Simulation summary

Crystal, Symmetry, Case, Method, Result, experimental value
ordered Ga₀.₂₅Al₀.₇₅Sb, P-43m, "Sb-on-Al antisite defect (Sb_Al), optimal growth conditions for forming the defect", r2SCAN+rVV10 with HSE06 band edges, defect formation enthalpy with the Fermi energy at midgap 1.39 eV, -
Cs₂Hg₃I₈·H₂O, Cm, -, r2SCAN+rVV10, electron occupation of the 5p subshell per cesium atom 6.0; Cs 5p-band center vs. VBM (occupied states) -7.21 eV; electron occupation of the 5d subshell per mercury atom 10; Hg 5d-band center vs. VBM (occupied states) -6.10 eV; electron occupation of the 2p subshell per oxygen atom 5.0; O 2p-band center vs. VBM (occupied states) -4.53 eV, -
Pd₅ZnSi, P4/mmm, -, r²SCAN, average net Bader charge per Pd atom -0.32 e; average net Bader charge per Zn atom 0.56 e; average net Bader charge per Si atom 1.04 e, -
LaInSn₂, P4/mmm, -, r²SCAN, σ_abs/V for a small spherical nanoparticle in water at λ = 400–700 nm 15 μm²/μm³; σ_abs/V for a small spherical nanoparticle in water at λ = 700–1350 nm 2.7 μm²/μm³, -
Rb₂SnVI₆, Fm-3m, -, r2SCAN+U+rVV10, electron density-of-states effective mass 2.7 m_e; effective density of states in the conduction band at room temperature 1.1e+20 cm^-3; energy separation to the next conduction band of the same spin 0.06 eV; hole effective mass mp* 7.1 m_e; hole DOS effective mass 13 m_e; valence band effective density of states Nv at room temperature 1.2e+21 cm^-3, -
Cd2SnPbPAs3, P1, -, r²SCAN, Voigt–Reuss–Hill shear modulus 24.33 GPa; isotropic Young's modulus in the Voigt–Reuss–Hill (VRH) scheme 63.42 GPa; VRH Poisson's ratio 0.303; longitudinal sound speed in the polycrystalline material 3.823 km s⁻¹; polycrystalline transverse sound velocity 2.033 km s⁻¹; elastic-constant Debye temperature TD 221.6 K, -
quartz (SiO₂), P3₂21, P-N pair (P_Si–N_O), HSE, net spin magnetic moment ms at defect charge +1 1 μ_B; net spin magnetic moment ms at defect charge 0 0 μ_B, -
tetragonal Ca₃Mn₂O₇, -, -, r2SCAN+U, average net Bader charge per Ca atom 1.60 e; average net Bader charge per Mn atom 2.03 e; average net Bader charge per O atom -1.27 e, -
ordered Hf₀.₅Zr₀.₅Sn₂, Amm2, -, r²SCAN, σ_abs/V for a small spherical nanoparticle in water at λ = 400–700 nm 10 μm²/μm³; σ_abs/V for a small spherical nanoparticle in water at λ = 700–1350 nm 4.0 μm²/μm³, -
Fe5CoPt4, Pmmm, -, r²SCAN, magnitude of the Co spin magnetic moment with spin-orbit coupling 1.92 μ_B; magnitude of the Pt spin magnetic moment with spin-orbit coupling 0.43 μ_B; spin contribution to the total magnetic moment with SOC 19.16 μB per formula unit, -
K₂GeTe₄, P2₁/c, -, HSE, calculated minimum direct band gap 1.84 eV; calculated band gap with SOC 1.65 eV; calculated smallest direct gap including spin–orbit coupling (SOC) 1.73 eV, -
trigonal KLiSO₄, -, mobile holes (h⁺), HSE06 + SOC, peak relaxation-time-normalized power factor at room temperature 18 ×10¹⁰ W/(m K² s); peak relaxation-time-normalized power factor at 900 K 20 ×10¹⁰ W/(m K² s), -
Y₂FeAuC, P4/mmm, -, r²SCAN, shortest Fe–C distance 1.87 Å; shortest Y–C distance 2.49 Å; shortest Y–Au distance 3.11 Å, -
CsNbWO₆, Imma, -, HSE, calculated E_gap 4.08 eV, "CsNbWO6 (alloy, Fd-3m): band gap = 3.5 eV (diffuse reflectance)"
VWP4, Cm, -, r²SCAN, zz component of the V electric-field-gradient tensor in its principal axis system 2.99 ×10²¹ V/m²; V-site field-gradient asymmetry parameter 0.45; modulus of the vanadium nuclear quadrupole coupling e²Qq/h 3.76 MHz; frequency of the uppermost V NQR line 0.788 MHz; zz component of the W electric-field-gradient tensor in its principal axis system 16.0 ×10²¹ V/m²; W-site field-gradient asymmetry parameter 0.28, -
zinc-blende HgS, -, "biaxially strained by +3% in the (001) plane, cell otherwise fixed", Stillinger-Weber (force field), E_strain 20.06 meV per atom; mean in-plane stress σ∥ (positive = tensile) 4.038 GPa, -